Q: What does HSE06+MBD (on r2SCAN+D4's structures) give for P4O8 in C2/c (scheme: MBD, parts: molecules)?
A: The E$_{latt}$ (HSE06+MBD) is 95.9 kJ mol⁻¹.

Q: What does r2SCAN give for Hg$_2$LaSi$_2$ in I4/mmm?
A: The mass per unit volume is 8.67 g/cm3, the energy relative to the most stable decomposition products is 313 meV atom⁻¹ and the DOS at the Fermi level is 0.39 per eV per atom.

Task: estimate the r2SCAN result for epsilon-TiH2 in I4/mmm.
Answer: basal-plane ρ$_e$-ph at room temperature 22.97 μΩ cm, phonon-limited electrical resistivity ρ$_c$ at room temperature 21.40 μΩ cm, λ$_{ep}$ 0.242 and electron mean free path λ (300 K) 7.853 nm
As measured, TiH2 (Fm-3m) has a resistivity of 71 μΩ cm (polycrystal, 298 K, AC impedance at 10 Hz).

Q: What does r2SCAN give for Fe$_3$Ti in Pm$\bar{3}$m?
A: The heat of formation is 0.0 eV per atom.

Task: estimate the r2SCAN+U result for Mn$_{13}$Ba$_8$Ge$_3$O$_{40}$ in P2/m.
Answer: average volume per atom 13 Å³ per atom

Q: What does PBEsol give for InGa2P3 in Imm2?
A: The theoretical minimum direct band gap is 1.212 eV.

Q: What does PBEsol give for α-AlH$_3$(11$\bar{2}$0) (11.0 Å slab)?
A: The theoretical minimum direct band gap is 2.337 eV.
Measurements on bulk AlH3 (R-3c) find an optical gap of 3.72 eV (powder, UV-vis diffuse reflectance absorption edge).

Q: What does PBEsol+DMFT at 600 K with a fixed double counting, paramagnetic give for CuCo$_4$Y in P$\bar{6}$m2 (double counting: fixed, kelvin: 600)?
A: The DMFT-calculated electronic gap of the paramagnet is 0.0 eV, the correlation-induced mass enhancement calculated with DMFT is 2.0, the Sommerfeld constant per formula unit calculated within DMFT is 49.0 mJ/(mol K²), the largest PM-state long-lived site magnetic moment along one axis calculated with DMFT is 0.6 μB and the max. local √⟨m_z²⟩ (DMFT) is 1.56 μB.

Task: estimate the r2SCAN result for Al$_7$ScMg$_5$Si$_5$N$_{18}$ in P1.
Answer: largest e$_{33}$ over all crystal orientations 1.82 C/m², maximum longitudinal piezoelectric strain coefficient 7.6 pC/N, maximum piezoelectric voltage constant g$_{33}$ 67.2 mV m/N, max. piezoelectric shear coefficient d$_{shear}$ 9.3 pC/N, hydrostatic piezoelectric strain constant 1.6 pC/N and highest piezoelectric coupling k² for thickness-longitudinal vibration 9.7 %

Q: What does PBEsol give for Pt$_2$Nb in Immm?
A: The average nearest-neighbor distance is 2.783 Å, the a-axis lattice constant is 2.787 Å, the unit cell dimension b is 3.951 Å, the lattice parameter c is 8.452 Å and the average nearest-neighbor distance at the 12-coordinate Nb site is 2.796 Å.
When Pt2Nb (Immm) is measured, a = 2.801, b = 3.951, c = 8.459 Å (diffraction, on the paper's own axes).

Task: estimate the r2SCAN result for Li4Cr5O10 in R-3m.
Answer: average volume per atom 9 Å³ per atom

Task: estimate the HSE06 result for SbBO$_3$ in R3c.
Answer: theoretical min. direct gap 4.46 eV